CaThV2O8 (I-4m2); r2SCAN+U; volume: 14.2 Å³/atom
Co4Pt3 (I4/mmm); PBEsol; plasma energy (carriers by spin, majority): 5.2 eV; states at Fermi level (carriers by spin, majority): 0.19 per eV per atom; electron phonon coupling lambda (carriers by spin, majority): 0.14; transport electron phonon coupling (carriers by spin, majority): 0.14; plasma energy (carriers by spin, minority): 3.9 eV; states at Fermi level (carriers by spin, minority): 0.78 per eV per atom
Ag3TcI2Cl6 (C2/m); r2SCAN+rVV10; nearest neighbours (Tc–Cl): 2.34 Å; nearest neighbours (Ag–I): 2.75 Å; nearest neighbours (Ag–Cl): 2.80 Å
Mo2SSe3 (Pmm2); GFN1-xTB (tight binding) (remark: doubtful: it relaxed to a cell whose proportions differ from the given one's by over 8%); calculated smallest direct gap: 0.970 eV
Gd3MoO7 (P212121), at 300 K; r2SCAN+U; frequency below which heat is carried (50%): 39 cm-1; frequency below which heat is carried (90%): 216 cm-1
Ni3TeO6 (nickel orthotellurate) (R3); r2SCANh; calculated band gap: 3.08 eV; vs measured: band gap 2.6 eV (single crystal, optical transmittance)
glassy Al3NO3, interstitial Cl (Cl(i)); HSE06 (remark: this method missed its lab check in oxides; a learned potential made the glass); standard deviation over sites of the vertical level above valence band (charge 0 to -1): 0.44 eV
Pb7STe6 (C2/m), (001) in-plane biaxial strain of +1%, no out-of-plane cell relaxation; HSE06; calculated smallest direct gap: 1.112 eV
Zn5Ga3 (I-4m2); r2SCAN; unscreened plasma energy of free electrons: 10.41 eV; least unscreened plasma energy over polarisations: 9.75 eV; lowest plasmon: 13.22 eV; plasmonic quality −ε1/ε2 at 633 nm: 1.6; sunlight absorbed by an opaque piece: 11 %; daylight through a 10 nm film: 10 %
weberite-type Dy3TaO7 (C222_1); r2SCAN; distance to the next valence band: 0.06 eV
La8Rh5Pd (I-4); r2SCAN; formation energy: -0.75 eV/atom
AuPSe (Pca2_1); r2SCAN+rVV10; volume: 22.1 Å³/atom